First-principles data

Formula & Symmetry & Case & Method & Result & measured \\
\hline
YCuAl & P-62m, #189 & - & r²SCAN & phonon contribution to the entropy (T = 50 K) 8.1 J/(mol K); phonon contribution to the entropy (T = 100 K) 30.9 J/(mol K); phonon contribution to the entropy (T = 200 K) 70.5 J/(mol K); phonon contribution to the entropy (T = 298 K) 97.5 J/(mol K); phonon contribution to the entropy (T = 600 K) 148.2 J/(mol K); phonon contribution to the entropy (T = 1000 K) 186.0 J/(mol K) & - \\
BaCa2Ag3 & P4/mmm, #123 & - & r²SCAN & hull distance 43 meV per atom; cohesive energy per atom 2.72 eV/atom; D(E_F) 0.68 per eV per atom; bare linear specific-heat coefficient γ_b 9.66 mJ/(mol K²); calculated density 5.42 g/cc & - \\
Ta5Ru6Rh & Immm, #71 & - & r²SCAN & hull distance 31 meV per atom; cohesive energy per atom 7.33 eV/atom; D(E_F) 0.51 per eV per atom; bare linear specific-heat coefficient γ_b 14.5 mJ/(mol K²); calculated density 14.47 g/cc; formation energy with SOC -0.417 eV/atom & - \\
VFeB & Cmcm, #63 & - & r²SCAN & hull distance 50 meV per atom; cohesive energy per atom 5.74 eV/atom; D(E_F) 0.42 per eV per atom; bare linear specific-heat coefficient γ_b 2.97 mJ/(mol K²); calculated density 6.58 g/cc & - \\
HoNiSi2 & Cmcm, #63 & - & r²SCAN & hull distance 0.0 meV per atom; D(E_F) 0.33 per eV per atom; bare linear specific-heat coefficient γ_b 3.12 mJ/(mol K²); calculated density 7.31 g/cc & - \\
B2 PdAl & Pm-3m, #221 & - & r²SCAN & average linear CTE at 300 K 12.77 ppm/°C; thermodynamic Grüneisen parameter γ_th at 300 K 2.445; C_P(T = 300 K) 47.90 J/(mol K); entropy at 298.15 K 64.48 J/(mol K) & - \\
Zr5CuSn3 & P63/mcm, #193 & - & r²SCAN & hull distance 0.0 meV per atom; cohesive energy per atom 5.28 eV/atom; D(E_F) 0.75 per eV per atom; bare linear specific-heat coefficient γ_b 15.84 mJ/(mol K²); calculated density 7.65 g/cc; formation energy with SOC -0.596 eV/atom & - \\
BaRuAs & P4/nmm, #129 & - & PBEsol+DMFT & γ 5.790 mJ/(mol K²) & - \\
FeSO3 (iron(II) sulfite) & R-3, #148 & - & r²SCAN+U & phonon contribution to the entropy (T = 50 K) 6.0 J/(mol K); phonon contribution to the entropy (T = 100 K) 24.5 J/(mol K); phonon contribution to the entropy (T = 200 K) 64.0 J/(mol K); phonon contribution to the entropy (T = 298 K) 96.0 J/(mol K); phonon contribution to the entropy (T = 600 K) 167.0 J/(mol K); phonon contribution to the entropy (T = 1000 K) 226.5 J/(mol K) & - \\
ScPdGe & P-62m, #189 & - & PBEsol with the coupling to phonons & electronic specific heat coefficient γ 7.17 mJ/(mol K²) & Sommerfeld coefficient 6.39 mJ/(mol K²) (from 1 to 5 K, from the heat capacity, on a polycrystal) \\
BiCu2F6 & C2/m, #12 & - & r²SCAN & molar heat capacity at constant volume at 50 K 60.3 J/(mol K); molar heat capacity at constant volume at 100 K 124.2 J/(mol K); molar heat capacity at constant volume at 200 K 184.5 J/(mol K); molar heat capacity at constant volume at 298 K 204.3 J/(mol K); molar heat capacity at constant volume at 600 K 218.7 J/(mol K); molar heat capacity at constant volume at 1000 K 222.3 J/(mol K) & - \\
Rh3Pt (0001) & P63/mmc, #194 & 4.4 Å thick film & PBEsol+DMFT & γ 20.888 mJ/(mol K²) & - \\